We ran HSE06 on NaCdP in P4/nmm and found that its calculated band gap is 1.0 eV.
We ran r2SCAN on Co₆Ga₅Ge₂ in R3̄m and found that its calculated band gap is 0.0 eV.
When rock-salt MgS in Fm-3m (+3% uniaxial strain along [001]) is calculated with PBE, the calculated band gap is 2.6 eV.
When Tl₂Cu₂TiSe₄ in P4₂/mcm is calculated with HSE06, the calculated band gap is 1.4 eV.
When MgTe in F4̄3m is calculated with HSE06, the calculated band gap is 3.3 eV. In the lab, it shows a band gap of 3.5 eV (quoted in the Experimental column of Table 1).
We ran r2SCAN+rVV10 on LiZnPS₄ in P4̄2c and found that its calculated band gap is 2.9 eV. Experimentally, LiZnPS4 (I-4) has an optical gap of 3.38 eV (at an unstated temperature).
We ran HSE06 with spin-orbit coupling on NaCu₃Te₂ in C2/m and found that its calculated band gap is 1.1 eV.
When Li2BeF4 in Pnma is calculated with HSE06, the calculated band gap is 11.1 eV.